Calculated properties

[r2SCAN+rVV10] Cs2Pb3S4 [C2/c]: formation energy = -0.84 eV/atom
[r²SCAN] triclinic intermetallic V2Ni5Ir2 [P-1, No. 2]: ρ × λ (worst axis) = 17.2 ×10⁻¹⁶ Ω m²
[r2SCAN+rVV10] beta-GaSe [P6_3/mmc, No. 194]: calculated band gap Eg = 1.46 eV [lab value: band gap 1.92 eV (powder, diffuse reflectance)]
[r2SCAN+U shifted to the HSE06 gap] rhombohedral sodium iron molybdenum oxide (Na9FeMo6O24) [R-3, No. 148]: n(0) = 1.83, electronic contribution to the dielectric constant = 3.37, real refractive index (589 nm) = 1.88, long-wavelength Δn = 0.015, Δn at 589 nm = 0.016, Abbe number = 27
[r2SCAN + SOC] orthorhombic SiP2 [Pbam, No. 55]: intrinsic carrier conc. (T = 900 K) = 3.4e+16 cm^-3
[r²SCAN] Ti6Ge2As [P-62m]: Bader partial charge averaged over Ti sites = 1.02 e, Bader partial charge averaged over Ge sites = -1.96 e, Bader partial charge averaged over As sites = -2.17 e
[r²SCAN] SrCaH4 [Pnma]: splitting of the top two valence bands = 0.00 eV
[r2SCAN+rVV10 shifted to the HSE06 gap] CsAgHgSe2 [Cmme]: n (E ∥ a, λ = 589 nm) = 2.75, refractive index for 589 nm light polarised parallel to the b-axis = 2.86, n (E ∥ c, λ = 589 nm) = 2.70
[r2SCAN+rVV10] F-43m AlAs(110) on Fm-3m Rb2SnCl6(110): work of separation (WoS) = 0.55 J/m2, smallest cross-interface atomic separation = 2.18 angstrom, interfacial dipole = 0.27 eV
[r²SCAN] monoclinic RaGd2Si3O10 [P2_1/m, No. 11]: distance to the convex hull = 0.0 meV per atom, cohesive energy Ec = 6.62 eV/atom, D_calc = 5.78 g/cm^3, heat of formation with spin-orbit effects included = -3.379 eV/atom
[r²SCAN] trigonal intermetallic SrLa [P-3, No. 147]: maximum on-site magnetic moment = 0.18 μ_B, magnetization = 0.00 T, magnitude of the spin polarisation P at the Fermi energy = 1 %
[r2SCAN+rVV10] film of Mo3Si(111) on BaMg2P2(0001) (remark: this method failed a lab check: work of separation): work of separation (WoS) = 2.30 J/m2
[r²SCAN] tetragonal intermetallic La2Ag3Zn4Ga [P-4m2, No. 115]: number of 5d electrons per lanthanum atom in filled states = 2.4, mean energy of the filled lanthanum 5d states measured from the Fermi level = -2.03 eV, number of 4f electrons per lanthanum atom in filled states = 0.2, mean energy of the filled lanthanum 4f states measured from the Fermi level = -1.50 eV, number of 4d electrons per silver atom in filled states = 9.8, mean energy of the filled silver 4d states measured from the Fermi level = -5.25 eV
[HSE] triclinic ordered YGa1.5Al1.5B4O12 [P1, No. 1]: calculated band gap Eg = 7.12 eV
[mBEEF] hexagonal Sc3As2Se [P6_3/mmc, No. 194], -3% uniaxial deformation along [0001]: mean density of states in a window of roughly ±0.4 eV centred on EF = 0.301 states/eV per atom
[HSE] Rb6(AsF6)F6 [R-3]: calculated band gap Eg = 0.00 eV